Calculated properties

compound	symmetry	case	theory	harmonic heat capacity at 298 K by r2SCAN [J/(mol K)]	experiment
CsCl-type PdBe	-	-	r2SCAN, harmonic, at constant volume	42.6	-
In1 N2 Y3	P63/mmc	element: In, at: M	r2SCAN, harmonic, at constant volume	132.0	-
Fe2 Ir2 Si1 Ti2 Zn1	R-3m	element: Zn	r2SCAN, harmonic, at constant volume	178.4	-
Ra2Pd2Au	Cmce	-	r2SCAN, harmonic, at constant volume	123.0	-
Ba5 Hf12 N18	P-31m	-	r2SCAN, harmonic, at constant volume	700	-
Ag3VS4	I-42m	-	r2SCAN+rVV10, harmonic, at constant volume	181.6	-
Sc2Ni2In	P4/mbm	-	r2SCAN, harmonic, at constant volume	118.5	-
Mo1 O6 Sc2	P321	element: O	r2SCAN, harmonic, at constant volume	168.3	-
La1 Rh3 Sb2	Pnma	element: Sb	r2SCAN, harmonic, at constant volume	144.6	-
Fe6 In1 La1 Pt2 Sb24	R-3	element: In	r2SCAN, harmonic, at constant volume	806	-
Ga2 Y1	P6/mmm	-	r2SCAN, harmonic, at constant volume	71.1	-
Li2MgHf2N4	R-3m	-	r2SCAN, harmonic, at constant volume	163.8	-
Ca7 O48 Pb1 Pd8 Te8	P-3	element: Pb	r2SCAN, harmonic, at constant volume	1310	-
Cu1 Na1 S3 Ti1	Pnma	-	r2SCAN, harmonic, at constant volume	136.8	-
LiPd2Ga	I4/mmm	-	r2SCAN, harmonic, at constant volume	90.4	-
Ba4 Nb3 O10	I4/mmm	-	r2SCAN, harmonic, at constant volume	352	-
Mg1 O8 Sb2 Ti1	Cmmm	-	r2SCAN, harmonic, at constant volume	215	-
La2 O5 Sr2	Cmce	-	r2SCAN, harmonic, at constant volume	198.0	-
Ca1 Ge2 Ru2	I4/mmm	-	r2SCAN, harmonic, at constant volume	116.0	-
Nd2 O12 Te3	P-3m1	-	r2SCAN, harmonic, at constant volume	314	-
B4 Hf3 Re1 Ta1 W1	Pm	-	r2SCAN, harmonic, at constant volume	201	-
Ca6 O8 Ti1	Fm-3m	-	r2SCAN, harmonic, at constant volume	303	-
Cd2 O6 Te1 Tl2	C2/m	-	r2SCAN, harmonic, at constant volume	229	-
YAlO3	R-3c	-	r2SCAN, harmonic, at constant volume	90.0	YAlO3 (Pnma): heat capacity = 91.3 J/(mol K) (298 K, quoted from Aggarwal et al.)
O20 Sn9 Ti1	C2/m	-	r2SCAN, harmonic, at constant volume	552	-
Ge1 S2	P63mc	element: Ge	r2SCAN+rVV10, harmonic, at constant volume	66.6	Ge1 S2 (phase not stated): heat capacity = 15.702 cal/(mol K) (298 K)
Y2GeTe4	C2/m	-	r2SCAN+rVV10, harmonic, at constant volume	170.8	-
Bi12 O20 Tl1	I23	-	r2SCAN, harmonic, at constant volume	713	-
Ti2NiSi2	C2/m	-	r2SCAN, harmonic, at constant volume	107.0	-
Ti4Sb3	I-43d	-	r2SCAN, harmonic, at constant volume	165.2	-
B2 Be1 O4	R-3	-	r2SCAN, harmonic, at constant volume	78.4	-
Bi1 Cu3 O6	Cmmm	-	r2SCAN, harmonic, at constant volume	200	-